Calculated properties

Formula  Space group  Case  Functional  Remark  Result  measured
LaVSn3  P6_3/mmc  -  r2SCAN  -  formation energy -0.47 eV/atom  -
RbSm(CO3)2  C2/c  (110) surface, ending in O over Rb, from the bulk band edges  HSE06  4f levels left out  surface ionization energy 7.65 eV  -
Li2AgSbS4  I-42m  -  r2SCAN  -  hole mass (harmonic mean over directions) 1.916 m_e  -
Y2FeC4  Ibam  -  BEEF-vdW  -  density of states within about 0.4 eV of the Fermi level 0.211 states/eV per atom  -
LaRh2Sn2  P4/nmm  -  PBEsol + spin-orbit coupling  -  superconducting temperature at other mu star (0.10) 2.4 K; superconducting temperature at other mu star (0.16) 1.1 K  -
C9H14Br5Cu2N  P-1  -  r2SCAN+rVV10  -  energy above hull 123 meV/atom; cohesive energy 4.13 eV/atom; density 2.75 g/cm³  -
Sr6CeO8  Fm-3m  -  r2SCAN  -  electrons per atom (filled shells, Ce 5d) 1.6; band centre from the valence band top (filled shells, Ce 5d) -1.79 eV; electrons per atom (filled shells, Ce 4f) 0.9; band centre from the valence band top (filled shells, Ce 4f) -0.53 eV; electrons per atom (filled shells, O 2p) 5.2; band centre from the valence band top (filled shells, O 2p) -0.99 eV  -
Sr2HfSnO6  C2/m  -  AM05  -  formation energy -2.86 eV/atom  -
UPuRuPd  F-43m  -  r2SCAN  -  plasma frequency 1.19 eV; rms Fermi velocity 1.54 ×10⁵ m/s; resistivity times mean free path 63.1 ×10⁻¹⁶ Ω m²  -
GaS  R-3m  p-type conduction  r2SCAN + spin-orbit coupling  -  Seebeck coefficient at 900 K (doping 1e+18 per cm³) 625 μV/K; Seebeck coefficient at 900 K (doping 1e+19 per cm³) 427 μV/K; Seebeck coefficient at 900 K (doping 1e+20 per cm³) 234 μV/K; Seebeck coefficient at 900 K (doping 1e+21 per cm³) 76 μV/K  -
RuPt2  P6_3/mmc  -  r2SCAN  -  shear modulus 99 GPa; Young's modulus 266 GPa  -
ordered Ta0.5Nb0.5Au  P4/mmm  -  PET-OMat-S (machine-learned potential)  -  shear modulus (Hill average) 72.11 GPa; Young's modulus (Hill average) 191.0 GPa; elastic constant C11 237.4 GPa; elastic constant C12 155.2 GPa; elastic constant C13 142.2 GPa; elastic constant C33 277.7 GPa  -
La2SiO5  C2/c  P_Si center, site 8f at 0.17 0.4 0.56, in the growth that favours it most  r2SCAN with HSE06 band edges  further charges may be stable  formation energy with Fermi level in mid gap -0.65 eV  -
o-Zr3N4  -  -  r2SCAN + spin-orbit coupling  -  r2SCAN gap with the coupling 1.41 eV  band gap = 1.8 eV (optical absorption)
ordered Mg0.5Cd0.5S  P3m1  -  CHGNet 0.3.0+D3(BJ) (machine-learned potential)  -  lowest optical phonon at the zone centre (negative if imaginary) 36.57 cm⁻¹  -
Ta2AlC (0001) (P6_3/mmc)/zirconium molybdate (001) (C2/c) interface  -  -  r2SCAN+rVV10  this method failed a lab check: work of separation  work of separation 3.32 J/m²  -
Y3CuGeSe7  P6_3  -  HSE06 + spin-orbit coupling  -  undoped conductivity over relaxation time (900 K) 3e-05 ×10¹⁸ per Ω m s  -
Y3Au2Ga9  Immm  -  r2SCAN  -  bulk modulus 90 GPa  -
iron diarsenide (010) (Pnnm)/Bi2Al4O9 (010) (Pbam) interface  -  -  r2SCAN+rVV10  -  work of separation 0.37 J/m²; shortest distance across 1.72 Å; interface dipole 0.96 eV  -
Ta2W  Cmcm  -  r2SCAN  -  mean Bader basin volume (Ta) 16.1 Å³; mean Bader basin volume (W) 19.5 Å³  -
CsCeNb2O7  P4/mmm  -  r2SCAN+U  -  energy above hull 22 meV/atom; density 5.51 g/cm³  -
CaMgSeS  Amm2  -  PBEsol  -  lowest optical phonon at the zone centre (negative if imaginary) -82.50 cm⁻¹  -
GaN  -  (Si_Ga + v_N) complex  HSE06  -  binding energy (positive if they attract) (Si_Ga(+1) + v_N(+1) → Si_Ga–v_N(+2)) -1.35 eV; binding energy (positive if they attract) (Si_Ga(+1) + v_N(0) → Si_Ga–v_N(+1)) -0.54 eV; binding energy (positive if they attract) (Si_Ga(+1) + v_N(-1) → Si_Ga–v_N(0)) -0.15 eV  -
C32H30CoN2O10  P-1  -  r2SCAN+rVV10  -  energy above hull 169 meV/atom; cohesive energy 5.11 eV/atom; density 1.56 g/cm³  -
RbAs2F7  P1  -  r2SCAN  -  mean Bader basin volume (Rb) 26.1 Å³; mean Bader basin volume (As) 17.1 Å³; mean Bader basin volume (F) 16.1 Å³  -
half-Heusler TaRuSb  -  -  r2SCAN  signs depend on the cell's orientation  piezoelectric strain coefficient (d14) -14.6 pC/N  -
PrTbH2Br4  P-6m2  -  r2SCAN+rVV10 shifted to the HSE06 gap  4f levels left out  onset of direct absorption at 1 per μm 4.49 eV; calculated onset above band gap 0.07 eV; onset of direct absorption at 10 per μm 4.88 eV; direct absorption at 589 nm 0.00 per μm; efficiency of an ideal solar cell 0.5 μm thick by direct absorption 0.0 %  -
Ni2RhSn4  R-3m  -  r2SCAN  -  states at the Fermi level 0.37 per eV per atom  -
Hg2Mg4S2Te3Se  Cm  -  PBEsol  -  formation energy -0.75 eV/atom  -
Mo10Si5P  I422  -  r2SCAN  -  permittivity at 633 nm (ε1) 1.5; permittivity at 633 nm (ε2) 23  -
TiPt3S3Se5  Pm  -  rVV10  without LO-TO splitting  highest zone-center phonon frequency 356 cm-1  -
ZrGeTe3Se  Cmc2_1  -  r2SCAN+rVV10  -  band centre from the valence band top (filled shells, Te 5s) -11.20 eV; electrons per atom (filled shells, Te 5p) 4.2; band centre from the valence band top (filled shells, Te 5p) -2.82 eV; electrons per atom (filled shells, Se 4p) 4.4; band centre from the valence band top (filled shells, Se 4p) -2.94 eV  -